First-principles data

## CaAgSb (space group P-62m)
r²SCAN results
net magnetization: 0.0 μB/atom

## MgPbO2 (space group P4mm), sheet, 2 layers
r²SCAN+rVV10 results
cleaving energy: 0.3 J m⁻²

## Ba2Zn3As2O2 (space group I4/mmm)
r²SCAN results
net magnetization: 0.0 μB/atom

## ordered WS0.5Se1.5 (space group C2/m), nanosheet, 1 layer
PET-MAD-S 1.6+D3(BJ) (machine-learned potential) results
cleaving energy: 0.4 J m⁻²

## rhombohedral Al4C3 (space group R-3m), +0.8% uniaxial strain along [0001]
GGA-PBEsol results
elastic modulus C33: 354.5 GPa
elastic modulus C44: 103.4 GPa
strain energy E_s: 0.756 meV per atom
uniaxial stress (tension positive): 2.791 GPa
Poisson's ratio (Voigt–Reuss–Hill average): 0.216
longitudinal sound speed in the polycrystalline material: 10.28 km s⁻¹

## 3R-NbS2, nanosheet, 2 layers
PBE+D3(BJ) results
cleaving energy: 0.6 J m⁻²

## Ra3MoO6 (space group P-1)
r²SCAN results
atomic volume: 18 Å³/atom

## InAlN2 (space group P3m1)
r²SCANh results
theoretical E_gap: 2.0 eV
measured: Al0.5In0.5N (alloy, wurtzite, P63mc): optical gap 2.56 eV (film, sputtered on sapphire, degenerate n-type 10^20-10^21 cm-3, Burstein-Moss shifted)

## Y3HgInCl12 (space group C2/m)
HSE06 results
theoretical E_gap: 0.8 eV

## Sc2UO5F2 (space group Cmmm)
r²SCAN results
high-frequency dielectric constant ε_∞: 4.00
lowest optical phonon frequency: 100 cm-1
highest Γ-point phonon frequency including LO–TO splitting: 792 cm-1
maximum principal refractive index n_max: 2.06
largest principal value of Z*(Sc): 4.63 e

## NbCu (space group P63/mmc)
GGA-PBEsol results
lowest zone-center optical phonon frequency (negative if imaginary): 139.6 cm-1

## TiW2 (space group I4/mmm)
GGA-PBE results
ΔE_f: 0.0 eV/atom

## Mn2TlAsTe (space group P4mm)
r²SCAN results
current spin polarization P (maximized over direction): 0.0 %
maximum altermagnetic splitting ΔE_max: 0.00 eV
mean altermagnetic spin-splitting energy ⟨ΔE⟩: 0.000 eV
E(lowest non-altermagnetic order) − E(lowest altermagnetic order): -2.4 meV per magnetic atom

## ScZnGa (space group P63mc)
r²SCAN results
shear modulus G: 73.7 GPa
Young's modulus of elasticity: 174 GPa

## Ta3WC2 (space group P3m1)
GGA-PBEsol results
remark: without LO-TO splitting
highest optical phonon frequency at Γ: 677 cm-1

## PbSnO3 (space group Imma)
r²SCAN results
density: 9.19 g/cm^3
formation energy ΔE_cp relative to the most competing phases: 65 meV per atom
atomization energy per atom: 4.49 eV/atom
measured: PbSnO3 (phase not stated): density 8.1 g/cm³

## AgMgPdSn (space group F-43m)
optB88-vdW results
lowest zone-center optical phonon frequency (negative if imaginary): 78.40 cm-1

## NbWSi4 (space group P4/mmm), on the lattice of VWSi4
GGA-PBEsol results
basal-plane ρ_e-ph at 300 K: 10.00 uOhm cm
phonon-induced electrical resistivity in the c direction at 300 K: 28.59 uOhm cm
total EPC strength λ: 0.173
conduction-electron mean free path at 300 K: 16.82 nm

## CuInSi2P4 (space group I-4)
HSE06 results
theoretical min. direct gap: 1.67 eV

## Ho2CBi (space group P63/mmc)
PBEsol with the coupling to phonons results
Sommerfeld coefficient: 3.68 mJ/(mol K²)

## ZnBe2N2 (space group P-3m1)
HSE06 results
theoretical E_gap: 1.9 eV

## BaMg2Sb2 (space group P-3m1), at 1.5 GPa
GGA-PBEsol results
atomic volume: 31 Å³/atom
measured: BaMg2Sb2 (P-3m1) at ambient pressure: volume 31.92 Å³/atom (diffraction)

## AgNO3 (space group Pnma)
r²SCAN results
density: 4.37 g/cm^3
formation energy ΔE_cp relative to the most competing phases: 38 meV per atom
atomization energy per atom: 3.50 eV/atom
measured: AgNO3 (Pbca): density 4.352 g/cm³ (given as specific gravity)

## CaCAs2 (space group R-3m)
PET-OMat-S (machine-learned potential) results
lowest zone-center optical phonon frequency (negative if imaginary): 85.11 cm-1

## Fe2VO5 (space group P4122), transition: Néel
r²SCAN+U fit to orders results
Néel temperature in the mean-field approximation from a fit to the energies of magnetic configurations: 412 K
θ_CW (fit to energies of magnetic configurations): -163 K
magnon bandwidth from energy mapping: 59 meV
spin-wave velocity (total-energy mapping): 15.0 km s⁻¹

## Ni3Al3Si4 (space group I4mm)
r²SCAN results
theoretical E_gap: 0.0 eV

## Sc2MnGa6 (space group Fm-3m), transition: Curie
PBE linear response, Monte Carlo results
linear-response Curie temperature T_C: 510 K

## LiOH (space group P4122)
optB86b-vdW results
density: 1.70 g/cm^3
formation energy ΔE_cp relative to the most competing phases: -64 meV per atom
measured: LiOH (P4/nmm): density 1430 kg/m³

## YNi3H (space group P63/mmc)
r²SCAN results
net magnetization: 0.0 μB/atom

## Mn2OF5 (space group Pc)
r²SCAN results
largest local spin magnetic moment μ_spin: 3.500 μB

## CuFeO(OH)2F (space group Cc)
a study of an altermagnet's splitting in HSE06 (with r²SCAN's k-mesh correction) results
remark: from a coarse k-mesh
average altermagnetic splitting ⟨ΔE⟩ from HSE06: 0.064 eV

## K2LiNbO4 (space group P21)
r²SCAN results
density: 3.11 g/cm^3
formation energy ΔE_cp relative to the most competing phases: 24 meV per atom
atomization energy per atom: 5.08 eV/atom